Calculated properties

| Formula | Space group | System | Theory | Result | experiment |
|---|---|---|---|---|---|
| monoclinic Ag₃Zn₇Al₂ | #10 | - | r2SCAN | ΔE_hull 101 meV/atom; crystal binding energy relative to isolated atoms 2.11 eV per atom; D(E_F) 0.22 per eV per atom; band-structure Sommerfeld coefficient γ_band 6.4 mJ/(mol K²); density ρ 7.24 g/cm3 | - |
| trigonal Co₂Ni₂Cu(10-10) | #164 | 4.3 Å film | PBEsol+DMFT | Sommerfeld coefficient 128.45 mJ/(mol K²) | - |
| tetragonal Sc₄RhAg₃ | #123 | - | PBEsol+DMFT | Sommerfeld coefficient 15.112 mJ/(mol K²) | - |
| Tb2Rh4Ga3 | Cmce | - | a learned potential, quasi-harmonic to first order, at constant pressure, without any electrons' part, on a structure that the potential relaxed and DFT didn't | C_p at 300 K (MLIP) 218.7 J/(mol K) | - |
| hexagonal TiCoGe | #189 | - | PBEsol+DMFT | Sommerfeld coefficient 8.451 mJ/(mol K²) | - |
| rhombohedral NaSmSe₂ | #166 | - | r2SCAN+rVV10 | vib. entropy (50 K) 18.8 J/(mol K); vib. entropy (100 K) 58.4 J/(mol K); vib. entropy (200 K) 117.2 J/(mol K); vib. entropy (298 K) 155.2 J/(mol K); vib. entropy (600 K) 223.6 J/(mol K); vib. entropy (1000 K) 274.4 J/(mol K) | - |
| cubic K₄Si₂₃ | #223 | - | r2SCAN | ΔE_hull 11 meV/atom; crystal binding energy relative to isolated atoms 4.13 eV per atom; D(E_F) 0.37 per eV per atom; band-structure Sommerfeld coefficient γ_band 23.5 mJ/(mol K²); density ρ 2.44 g/cm3 | density = 2.39 g/cm³ (single crystal, directly measured, not X-ray density) |
| tetragonal Mg₄SSe₂Te | #115 | - | r2SCAN | wavenumber of the lowest-lying optical phonon at the Brillouin zone centre (negative if imaginary) 54.39 cm⁻¹; mean coefficient of linear thermal expansion at T = 300 K 5.929 ppm/K; heat-capacity-weighted average of the mode Grüneisen parameters at 300 K 0.618; C_p at 300 K 183.20 J/(mol K); entropy at 298.15 K 253.52 J/(mol K) | - |
| cubic Tb₂Ti₂O₇ | #227 | - | r2SCAN | C_v(50 K) 43 J/(mol K); C_v(100 K) 92 J/(mol K); C_v(200 K) 172 J/(mol K); C_v(298 K) 213 J/(mol K); C_v(600 K) 255 J/(mol K); C_v(1000 K) 267 J/(mol K) | - |
| orthorhombic TaMoCo₃Al₃ | #25 | - | PBEsol+DMFT | Sommerfeld coefficient 25.688 mJ/(mol K²) | - |
| orthorhombic PdAgCuSe₄ | #74 | - | PBEsol+DMFT | Sommerfeld coefficient 9.828 mJ/(mol K²) | - |
| tetragonal FePt₃ | #139 | - | r2SCAN | ΔE_hull 47 meV/atom; crystal binding energy relative to isolated atoms 5.68 eV per atom; D(E_F) 0.78 per eV per atom; band-structure Sommerfeld coefficient γ_band 7.36 mJ/(mol K²); density ρ 18.09 g/cm3; SOC-corrected formation energy -0.237 eV per atom | FePt3 (Pm-3m): formation enthalpy = -82.78 kJ/mol (high-temperature direct synthesis calorimetry); FePt3 (isoferroplatinum, Pm-3m): density = 18.41 g/cm³ (calculated from X-ray cell) |